Calculated properties

- P3Re in #62: r2SCAN bulk modulus 182 GPa
- Zn4OS3 in P-43m: r2SCAN bulk modulus 91 GPa
- Cu3Sn in #221: r2SCAN bulk modulus 126 GPa [measured: Cu3Sn (Pmmn): bulk modulus 113.8 GPa (ultrasonic pulse-echo)]
- BaCu2Sr in #186: r²SCAN+rVV10 bulk modulus 23 GPa
- CuPbSm in #186: r2SCAN bulk modulus 75 GPa
- HfNb2P in #63: r2SCAN bulk modulus 180 GPa
- Na2S3Si in #36: r2SCAN bulk modulus 32 GPa
- Se2S in C2: PET-MAD-S 1.6+D3(BJ) (machine-learned potential) bulk modulus 12 GPa
- Ge2Zr3 in #127: r2SCAN bulk modulus 131 GPa
- F11PrZr2 in #72: r2SCAN bulk modulus 88 GPa
- K2UO4 in I4/mmm: r2SCAN bulk modulus 67 GPa
- S9Sc8Se3Tl in #6: r2SCAN bulk modulus 49 GPa
- AsBaIr in #198: r2SCAN bulk modulus 87 GPa
- Br2GeSeSr4 in #10: PBEsol bulk modulus 26 GPa
- HfInRh in #189: r2SCAN bulk modulus 153 GPa
- AlFeS7Sm3 in #173: r2SCAN bulk modulus 66 GPa